CuPtRhSc in Pmmm
functional: r2SCAN meta-GGA
nearest-neighbour Pt–Cu distance: 2.69 Å
nearest-neighbour Sc–Rh distance: 2.69 Å

C2CaK2O6 in R-3m
functional: r2SCAN meta-GGA
r.m.s. amplitude of thermal vibration of O along the c-axis at T = 298 K: 0.156 Å
rms vibrational amplitude of oxygen in a direction perpendicular to c at 298 K: 0.110 Å

ZrGe2N4 in R3m, In substituting for Ge (3-fold site), 1 in 8
functional: DFT (PBEsol)
energy of substitution: 1.23 eV

AgLaO12P4 in P2_1/c
functional: r2SCAN meta-GGA
EFG V_zz (Ag): 3.97 ×10²¹ V/m²
electric field gradient asymmetry η at the silver nucleus: 0.35
EFG V_zz (La): 9.17 ×10²¹ V/m²
electric field gradient asymmetry η at the lanthanum nucleus: 0.85
La quadrupolar coupling constant C_Q (absolute value): 45.7 MHz
highest zero-field quadrupole resonance frequency of the La nuclei: 9.03 MHz

ZnTe in F-43m
functional: r2SCAN0
calculated lowest direct bandgap: 3.21 eV
observed: band gap = 2.26 eV (298 K)

β-Ga2O3 in C2/m, calcium at the gallium position next to carbon at the oxygen position (CaGa–CO)
functional: r2SCAN meta-GGA
remark: the host may rearrange around C_O–Ca_Ga(+3); C_O–Ca_Ga(+3) may not be converged; the host may rearrange around C_O–Ca_Ga(+1)
(+3/+1) CTL above the VBM: 1.46 eV

AlGa3Se4Te2 in Cm
functional: PET-OMAD-S+D3(BJ) (machine-learned potential)
remark: without LO-TO splitting
top zone-centre optical mode: 393 cm^-1

Mo2Ni3O11Te in C2/m
functional: r2SCAN+U
EFG V_zz (Te): -45.7 ×10²¹ V/m²
electric field gradient asymmetry η at the tellurium nucleus: 0.14

ScIn3S6 in R3
functional: r2SCAN meta-GGA
optical dielectric constant: 7.75
lattice contribution to the permittivity ε_latt: 12.1
refr. index: 2.78
double refraction: 0.021
reflectance in the transparent region below the gap: 0.222
electronic polarizability volume: 36.4 Å³ per formula unit

K3Na8Fe(NO3)2(SO4)6·6H2O in R-3
functional: r2SCAN+U+rVV10
remark: without LO-TO splitting
top zone-centre optical mode: 3531 cm^-1

InV3O8 in P21/m
functional: r2SCAN meta-GGA
calculated lowest direct bandgap: 0.52 eV

Cr2OSe in P21/m
functional: r2SCAN meta-GGA
bulk-to-shear modulus ratio: 3.52
longitudinal speed of sound: 4.77 km s⁻¹
sound velocity v_T (shear mode): 2.16 km s⁻¹
average speed of sound: 2.44 km s⁻¹
θ_D: 292 K
minimal lattice thermal conductivity (k_min): 0.82 W/m·K

Mn4FeCo10Ge5 in R-3m
functional: r2SCAN meta-GGA
average net Bader charge per Mn atom: 0.60 e
average net Bader charge per Fe atom: 0.43 e
average net Bader charge per Co atom: -0.24 e
average net Bader charge per Ge atom: -0.08 e

PbSe in I4/mmm
functional: DFT-LDA
bulk modulus: 59 GPa
observed: PbSe (Fm-3m): bulk modulus = 50 GPa

rock-salt MgSe in Fm-3m
functional: r2SCAN meta-GGA
formation energy: -1.46 eV per atom
observed: formation enthalpy = -1.52 eV/atom (powder, tabulated experimental enthalpy)

amorphous W72B28
functional: r2SCAN meta-GGA
remark: a learned potential made the glass
mass per unit volume: 16.757 g cm⁻³
CN_avg: 11.907
avg. bond length: 2.684 Å
energy of formation: 0.129 eV per atom

Mg7(HPO4)4(PO4)2 in P-1
functional: r2SCAN shifted to the HSE06 gap
E_onset (direct absorption, α = 1/μm): 8.08 eV
calculated offset of the absorption onset above the band gap: 0.85 eV
E_onset (direct absorption, α = 10/μm): 9.10 eV
direct contribution to the absorption coefficient at 589 nm: 0.00 per μm
maximum theoretical PV efficiency for a 0.5-micrometer-thick absorber (direct absorption only): 0.0 %

KRhSb in P4/nmm
functional: r2SCAN+rVV10
mean specific surface energy of the Wulff polyhedron: 0.31 J/m²
surface area fraction of the dominant form on the equilibrium crystal shape: 57 %
flatness of the Wulff construction: 3.08
elongation of the Wulff polyhedron: 1
sphericity of the Wulff shape: 0.74
E_f of a 5 nm nanoparticle: -0.376 eV per atom

proustite Ag3AsS3, holes
functional: r2SCAN + spin-orbit coupling
Seebeck coefficient S at T = 300 K and doping concentration 1e+18 cm⁻³: 427 μV K⁻¹
Seebeck coefficient S at T = 300 K and doping concentration 1e+19 cm⁻³: 234 μV K⁻¹
Seebeck coefficient S at T = 300 K and doping concentration 1e+20 cm⁻³: 80 μV K⁻¹

B11 ZrAg in P4/nmm
functional: r2SCAN meta-GGA
plasma frequency: 4.49 eV
v_F,rms: 5.33 ×10⁵ m/s
ρλ: 13.4 ×10⁻¹⁶ Ω m²
minimum plasma energy ħω_p: 4.23 eV
maximum plasma frequency: 4.62 eV
resistivity–mean free path product along the best axis: 12.3 ×10⁻¹⁶ Ω m²

C12H8CoN8 in P-1
functional: HSE06 hybrid DFT
calculated lowest direct bandgap: 2.82 eV

STi in P-6m2
functional: r2SCAN meta-GGA
interband ε_2 at 3 eV: 10
interband ε_2 at 5 eV: 8.5

Ag2CuCoF6 in P21/c
functional: r2SCAN+U
effective mass of electrons: 3.20 m_0

RuSi (110) with a LaMg (110) overlayer
functional: r2SCAN+rVV10
remark: this method failed a lab check: work of separation
interfacial work of separation: 3.28 J/m²

BiScO3 in R3c
functional: HSE06 hybrid DFT
calculated lowest direct bandgap: 4.36 eV
calculated fundamental gap including spin–orbit effects: 3.83 eV

C14H12F2MnO6 in P2_1/c
functional: r2SCAN+rVV10
average net Bader charge per Mn atom: 1.63 e
average net Bader charge per H atom: 0.27 e
average net Bader charge per C atom: 0.31 e
average net Bader charge per O atom: -1.29 e
average net Bader charge per F atom: -0.70 e

LiO2RbZn in C2/m
functional: SevenNet-0 (machine-learned potential)
V/N: 14.5 Å3/atom

Ca2Rh4ZnSb3 in P-4m2
functional: r2SCAN meta-GGA
Zn quadrupolar coupling constant C_Q (absolute value): 3.22 MHz
highest zero-field quadrupole resonance frequency of the Zn nuclei: 0.966 MHz

SrAgBi in P63/mmc
functional: r2SCAN meta-GGA
formation energy: -0.72 eV per atom

BeCdP4Si2 in I-4, oxygen at the phosphorus position (OP), defect formation energy minimized over growth conditions
functional: r2SCAN with HSE06 band edges
remark: further charges may be stable
formation energy for E_F in the middle of the band gap: 2.48 eV

alpha-Al2O3, titanium at the aluminum position next to lanthanum at the aluminum position (TiAl–LaAl)
functional: HSE06 hybrid DFT
remark: another spin is within 0.1 eV
net spin magnetic moment m_s at defect charge +3: 0 μ_B

Ga2Ni4Sc in Fmmm
functional: r2SCAN meta-GGA
C_abs/V of a small sphere in water (400–700 nm): 18 μm²/μm³
C_abs/V of a small sphere in water (700–1350 nm): 6.6 μm²/μm³